Experimentally, NaH (Fm-3m) has a bulk modulus of 19.4 GPa (powder, high-pressure X-ray diffraction). With LDA, we obtain for NaH (Fm-3m) a bulk modulus of 28 GPa. Calculations on Zn₆PdCo (P4/mmm) with r2SCAN yield a bulk modulus of 126 GPa.